* AgLiSe (space group No. 67), same cell size and shape as LiAgS: DFT-PBEsol calculated band gap 1.2 eV
* BTe (space group P-3m1): r²SCAN+D3(BJ) lowest optical phonon at the zone centre (negative if imaginary) 95.25 cm⁻¹, mean lattice thermal conductivity at 300 K 44.85 W/(m K), lattice thermal conductivity across the c axis at 300 K 66.18 W/(m K)
* Cs2NaAlF6 (space group Fm-3m): DFT-r2SCAN mean electronic relative permittivity 2.209, long-wavelength refractive index (mean over directions) 1.486, birefringence (extraordinary less ordinary index) 0.000
* OsBaRb2O4 (space group No. 82), 189Os Mössbauer spectroscopy: DFT-r2SCAN isomer shift against a source of ¹⁸⁹Ir (Os) -2.04 mm/s
* Pt4La3Si2 (space group No. 12): DFT-r2SCAN interband ε2 (3 eV) 11, interband ε2 (5 eV) 8.2
* Mg3Ba3SbAs2H3 (space group No. 146): HSEsol calculated smallest direct gap 2.683 eV
* CuMo4O12 (space group P-1): r²SCAN+U density 4.39 g/cm³, energy above competing phases 37 meV/atom, states at Fermi level 0.08 per eV per atom
* ZnBeSeTe (space group No. 25), uniaxial strain ∥ [001]: +1.5%: DFT-r2SCAN volume 23 Å³/atom
* CsSiS3 (space group No. 2), +1.5% axial strain along [100] at fixed cross-section: PET-OMat-S (machine-learned potential) energy relative to the unstrained cell 1.629 meV/atom, uniaxial stress, positive in tension 1.159 GPa
* Au6Ag5Ge (space group No. 71): DFT-r2SCAN shear modulus 19.2 GPa, Young's modulus 54.7 GPa, Poisson ratio 0.43, density 14.2 g/cm³, hydrostatic bulk modulus 122 GPa, universal anisotropy index 2.1
* HfRu2Si (space group No. 123): DFT-r2SCAN quadrupole coupling size (Hf) 518 MHz, highest NQR line (Hf) 111 MHz, field gradient Vzz (Si) 2.16 ×10²¹ V/m², field gradient's asymmetry (Si) 0.00
* InIrZrMg (space group No. 216): DFT-PBEsol static permittivity 37
* MgBa2SbAs (space group No. 36): r²SCAN+rVV10 vibrational free energy (50 K) 21 meV/atom, vibrational free energy (100 K) 14 meV/atom, vibrational free energy (200 K) -14 meV/atom, vibrational free energy (298 K) -53 meV/atom, vibrational free energy (600 K) -217 meV/atom, vibrational free energy (1000 K) -494 meV/atom
* CdCu2GeTe3S (space group No. 8): r²SCAN+SOC (remark: The undoped crystal's own electrons and holes change the coefficient by 10 μV/K or more up to 10¹⁸ per cm³ at 300 K, up to 10¹⁹ at 600 K and up to 10²⁰ at 900 K, and the second set's often at heavier doping and lower temperature too. Those values, of which some even have their sign reversed, hang on the gap, and on giving electrons and holes the same relaxation time. r2SCAN usually makes a gap too narrow. HSE06 gives these bands a gap of 0.66 eV) undoped Seebeck coefficient (300 K) -68 μV/K, undoped Seebeck coefficient (600 K) -67 μV/K, undoped Seebeck coefficient (900 K) -54 μV/K
* tricalcium aluminate (space group No. 166): DFT-HSE06 volume 14 Å³/atom; vs measured: Ca3Al2O6 (Pm-3m): volume 13.43 Å³/atom (diffraction)
* YInGa2Br6 (space group R3): DFT-HSE06 calculated least direct gap 3.65 eV, calculated band gap with spin-orbit coupling 3.56 eV
* cadmium oxide (space group No. 160), conduction electrons: r²SCAN+SOC (remark: The undoped crystal's own electrons and holes change the coefficient by 10 μV/K or more up to 10¹⁸ per cm³ at 300 K, up to 10¹⁸ at 600 K and up to 10¹⁹ at 900 K, and the second set's often at heavier doping and lower temperature too. Those values hang on the gap, and on giving electrons and holes the same relaxation time. r2SCAN usually makes a gap too narrow. HSE06 gives these bands a gap of 1.05 eV) highest power factor over relaxation time (with a coefficient of at least 100 microvolt per K, 600 K) 2.5 ×10¹⁰ W/(m K² s), highest power factor over relaxation time (with a coefficient of at least 100 microvolt per K, 900 K) 5.0 ×10¹⁰ W/(m K² s)
* MnY2SrN4 (space group No. 63): r²SCAN+SOC orbital moments (spins along b, Mn) -0.017 μB, orbital moments (spins along a, Mn) -0.013 μB
* Ta12Sn3Sb (space group Pmmm): DFT-r2SCAN resistivity times mean free path along worst axis 14.9 ×10⁻¹⁶ Ω m²
* Ga2Sr3O6 (space group No. 139), 600 K: DFT-r2SCAN lattice thermal conductivity 3.0 W/(m K), isotopically pure lattice thermal conductivity 3.0 W/(m K), lattice thermal conductivity in 100 nm grains 2.7 W/(m K), lattice thermal diffusivity 1.0 mm²/s, isochoric heat capacity 2.89 MJ/(m³ K), heat capacity weighted anharmonic linewidth percent of frequency 6.9
* ZrYLa14 (space group No. 123): DFT-r2SCAN elastic constant (C11) 43.6 GPa, elastic constant (C12) 10.4 GPa, elastic constant (C13) 21.8 GPa, elastic constant (C33) 32.2 GPa, elastic constant (C44) 16.8 GPa, elastic constant (C66) 7.0 GPa
* Zr6O11 (space group Pmm2), (100) surface, ending in Zr3O5 over Zr3O6, from the bulk band edges: DFT-HSE06 surface ionization energy 3.5 eV
* Co2Y2SiC (space group No. 71): DFT-r2SCAN (remark: The state that began with all its spins parallel has moments of quite other sizes, and lies 34 meV per spin above this order in r2SCAN, which is far less than in the model. So its spins don't follow the model, and none of these values can be relied on) Neel temperature 331 K, mean field temperature 524 K, magnon bandwidth 523 meV
* TaO5As (space group No. 9): r²SCAN+D4 density 5.97 g/cm³